formula; space group; functional; remark; formation energy [eV per atom]; measured
orthorhombic hafnium tungsten vanadium silicide HfWV2Si4; Pmm2; r2SCAN meta-GGA; -; -0.22; -
orthorhombic intermetallic ScCu2Au2Sn; Imm2; r²SCAN+SOC; -; -0.29; -
orthorhombic nickel iridium oxide Ni3IrO5; Cmcm; r²SCAN+U; -; -0.86; -
orthorhombic protactinium vanadium oxide Pa2VO6; Pnnm; r2SCAN meta-GGA; -; -3.46; -
monoclinic intermetallic Ru3OsGa4Al4; C2; r2SCAN meta-GGA; -; -0.57; -
tetragonal actinium gold oxide Ac2AuO2; I4/mmm; r2SCAN meta-GGA; -; -2.71; -
monoclinic intermetallic Rh6Cu3AlIn2; C2/m; DFT (PBEsol); -; -0.24; -
orthorhombic Ca1 Co2 Fe6 O24 Sr7; Amm2; r²SCAN+U; -; -2.13; -
monoclinic gallium aluminum antimonide Ga2AlSb3; Cm; AM05; doubtful: it includes the strain energy of another functional's geometry; -0.11; -
tetragonal scandium selenide Sc2Se; P4/nmm; RPA@r²SCAN; doubtful: it includes the strain energy of another functional's geometry; -1.16; -
trigonal Br1 Cu4 Ge2 H1 I4; P-3m1; HSE06+D3; -; -0.21; -
rhombohedral As2 C3 Ta5; R-3m; PET-OMat-S (machine-learned potential); -; -0.58; -
rhombohedral Cd4 Pb1 S1 Se4; R3m; mBEEF; doubtful: it includes the strain energy of another functional's geometry; -0.50; -
orthorhombic Ru7 Sb2 Si2 Zr4; Cmm2; DFT (PBEsol); -; -0.60; -
L10 AgSbTe2; -; r²SCAN+rVV10; -; -0.04; AgSbTe2 (Fm-3m): formation enthalpy -44.5 kJ/mol (298 K, EMF)
rhombohedral Al2 Ga3 N1 P4; R3m; DFT (PBEsol); -; -0.35; -
cubic scandium molybdenum fluoride ScMoF6; Fm-3m; r2SCAN meta-GGA; -; -3.42; -
tetragonal intermetallic Nb5Rh4Zn; P4/mmm; r2SCAN meta-GGA; -; -0.37; -
orthorhombic Mo1 N2 P2 W1; Pmc21; HSE06 hybrid DFT; -; -0.48; -
rhombohedral intermetallic Pt2NiAl3; R3m; vdW-DF-cx; doubtful: it includes the strain energy of another functional's geometry; -0.62; -
cubic intermetallic UAl3; Pm-3m; B3LYP; -; -0.57; formation enthalpy -105.4 kJ/mol (powder, 293 K, acid solution calorimetry)
Sc3CoIn3Ge2; P-62m; DFT (PBEsol); -; -0.54; -
tetragonal ordered Mg0.5Zn0.5S; P-4m2; HSE06 hybrid DFT; -; -1.26; -
tetragonal intermetallic Sc3Rh2In; P4/mmm; r2SCAN meta-GGA; -; -0.88; -
tetragonal Li3 P1 S4; I-42m; DFT (PBEsol); -; -0.95; -
orthorhombic barium cobalt fluoride BaCoF4; Cmc21; PBE+U; -; -3.27; -
V6O7F5; P1; r²SCAN+U; -; -2.76; -
trigonal Cd1 Hg5 Se3 Te3; P3m1; DFT (PBEsol); -; -0.20; -
Cs3PmDy2Te6; C2/m; r²SCAN+rVV10; -; -1.67; -
SrO2; Immm; r²SCAN+D3(BJ)-ATM; -; -2.12; SrO2 (I4/mmm): formation enthalpy -153.6 kcal/mol, or -2.22 eV/atom (298 K)
orthorhombic zirconium manganese nitride Zr3MnN; Cmcm; r2SCAN meta-GGA; -; -0.85; -
orthorhombic lanthanum zinc mercury silicide La2ZnHg5Si2; Amm2; r²SCAN+SOC; -; -0.41; -